Calculated properties

1. PdRbCsS2 (Imm2): r2SCAN+rVV10 volume 27 Å^3/atom
2. Na2RbBO3 (Pmmn): r²SCAN volume 14 Å^3/atom [experiment: volume 13.81 Å³/atom (diffraction)]
3. SnIrCa (Pnma): r²SCAN volume 22 Å^3/atom
4. MnCo2Ga4 (P4/mmm): r²SCAN volume 14 Å^3/atom